Formula	Symmetry	Case	Functional	Remark	Result	experiment
cubic magnesium iridium arsenide Mg4Ir7As6	Im-3m, no. 229	(111) facet, Ir-terminated, with 3 As beneath	r²SCAN	-	work function 4.4 eV	-
B1 zirconium(IV) carbide	-	(110) facet, terminated by a half layer of ZrC, with ZrC beneath	r²SCAN	-	isotropic surface stress f (tensile positive) 0.8 N/m	-
orthorhombic Ti-Co compound TiCo	Pnma, no. 62	-	DFT-LDA	doubtful: it includes the strain energy of another functional's geometry	formation energy from the elements -0.4 eV atom⁻¹	TiCo (Pm-3m): formation enthalpy = -82.6 kJ/mol (298 K, direct synthesis calorimetry)
tetragonal ThNBr (thorium nitride bromide)	P4/nmm, no. 129	under biaxial strain of -1.5% in the (001) plane	r²SCAN	-	ΔE vs. the undeformed cell 4.539 meV per atom; average in-plane normal stress (+ tensile, − compressive) -2.220 GPa	-
tetragonal Ti-Pt-Zn compound TiPt6Zn	P4/mmm, no. 123	-	r²SCAN	-	elastic tensor component C11 349 GPa; elastic tensor component C12 192 GPa; elastic tensor component C13 199 GPa; elastic tensor component C33 342 GPa; elastic tensor component C44 116 GPa; elastic tensor component C66 118 GPa	-
rhombohedral CoBO3	R-3c, no. 167	point defect V_O	r2SCAN with HSE06 band edges	-	number of unpaired electrons in the +2 charge state 0.00; number of unpaired electrons in the +1 charge state 3; number of unpaired electrons in the 0 charge state 2; number of unpaired electrons in the -1 charge state 3	-
Ag3BrF3	C2/m	-	r²SCAN	-	μ_Br 0.08 μ_B	-
tetragonal Ga2In2BAs5	I-4m2, no. 119	point defect C_B, substituted fraction x = 1/5	PET-MAD-S 1.6 (machine-learned potential)	-	substitution energy 2.8 eV	-
orthorhombic lanthanum copper germanide La3Cu4Ge4	Immm, no. 71	-	r²SCAN	-	reflectivity for light of wavelength 450 nm 50 %; reflectivity for light of wavelength 550 nm 48 %; reflectivity for light of wavelength 633 nm 47 %; reflectivity for light of wavelength 650 nm 47 %	-
monoclinic potassium rhodium fluoride K3RhF6	C2/m, no. 12	-	r²SCAN	-	nearest-neighbour Rh–F distance 1.98 Å; nearest-neighbour K–F distance 2.52 Å	-
monoclinic rhodium titanium telluride RhTiTe4	C2/m, no. 12	-	r2SCAN+rVV10	-	intraband plasma frequency 2.73 eV; √⟨v_F²⟩ 4.51 ×10⁵ m/s; ρ·λ 30.8 ×10⁻¹⁶ Ω m²; minimum plasma frequency 1.04 eV; maximum Drude plasma frequency 3.81 eV; product of resistivity and electron mean free path along the most favourable axis 16.7 ×10⁻¹⁶ Ω m²	-
monoclinic AuTeI	P21/c, no. 14	-	r2SCAN + spin-orbit coupling	The undoped crystal's own electrons and holes change the coefficient by 10 μV/K or more up to 10¹⁸ per cm³ at 600 K and up to 10¹⁹ at 900 K, and the second set's often at heavier doping and lower temperature too. Those values hang on the gap, and on giving electrons and holes the same relaxation time. r2SCAN usually makes a gap too narrow. HSE06 gives these bands a gap of 1.15 eV	S (undoped, 600 K) -167 μV K⁻¹; S (undoped, 900 K) -110 μV K⁻¹	-
tetragonal titanium nickel zinc germanide TiNi4Zn2Ge	P4/mmm, no. 123	P4/mmm-type order, 67% pairs of dissimilar atoms	HSE	-	DOS within ~0.4 eV of E_F 0.375 states/eV per atom	-
monoclinic Sr3Li4Si2N6	C2/m, no. 12	-	r2SCAN + spin-orbit coupling	-	r2SCAN+SOC band gap 2.54 eV	-
tetragonal Y-Ga compound Y2Ga	I4/mcm, no. 140	-	MACE-MPA-0 (machine-learned potential)	-	second-order elastic constant C44 38.53 GPa; ν_H 0.247	-
trigonal SrZnO2 (strontium zincate)	P3121, no. 152	electrons	r2SCAN + spin-orbit coupling	-	Seebeck coefficient at 300 K and a carrier concentration of 1e+18 cm⁻³ -369 μV K⁻¹; Seebeck coefficient at 300 K and a carrier concentration of 1e+19 cm⁻³ -182 μV K⁻¹; Seebeck coefficient at 300 K and a carrier concentration of 1e+20 cm⁻³ -54 μV K⁻¹	-
monoclinic potassium thorium copper sulfide K2ThCu2S4	C2/m, no. 12	external pressure of 6 GPa	HISS	without LO-TO splitting	maximum zone-center phonon frequency (no LO-TO splitting) 344 cm^-1	-
Cu2HgSiSe4	Pmn21	-	r²SCAN	-	rate of change of band-gap energy with temperature at 300 K -0.07 meV/K; zero-point renormalization of the band gap -42 meV; band gap renormalization at 300 K -49 meV; change in band gap from 0 to 300 K -7 meV; ⟨ε_∞⟩ 10.50	-
TlCrP2O7	P21/c	-	r2SCAN+U	-	EFG V_zz (Tl) -6.08 ×10²¹ V/m²; Tl quadrupolar asymmetry parameter η_Q 0.46; EFG V_zz (Cr) 0.63 ×10²¹ V/m²; Cr quadrupolar asymmetry parameter η_Q 0.52; abs(C_Q) for Cr 2.27 MHz; maximum chromium nuclear quadrupole resonance (NQR) frequency 1.19 MHz	-
tetragonal CuEuOSe	P4/nmm, no. 129	-	r²SCAN	-	EFG V_zz (Cu) 1.58 ×10²¹ V/m²; Cu quadrupolar asymmetry parameter η_Q 0.00; abs(C_Q) for Cu 8.40 MHz; maximum copper nuclear quadrupole resonance (NQR) frequency 4.20 MHz; EFG V_zz (O) -0.18 ×10²¹ V/m²; O quadrupolar asymmetry parameter η_Q 0.00	-
cubic V-Ni-Au compound V6NiAu	Pm-3, no. 200	-	r²SCAN	-	elastic tensor component C11 359 GPa; elastic tensor component C12 84.5 GPa; elastic tensor component C44 73.1 GPa	-
bcc V (111) on rhombohedral InGaZnO4 (11-20)	-	-	r2SCAN+rVV10 with HSE06 band edges	this method failed a lab check: a barrier's change between two metals on one substrate	barrier height Φ_Bn -0.115 eV; barrier height Φ_Bp 3.10 eV	-
orthorhombic lithium thallium chloride LiTlCl2	Cmcm, no. 63	-	GGA-PBEsol	-	lowest zone-centre optic mode frequency (negative when imaginary) -31.01 cm^-1; average ε_∞ 3.793; isotropically averaged refractive index n(λ → ∞) 1.948	-
tetragonal calcium ruthenium phosphide CaRu2P2	I4/mmm, no. 139	fixed YbRu2P2 cell	HSE	-	DOS within ~0.2 eV of E_F 0.204 states/eV per atom	-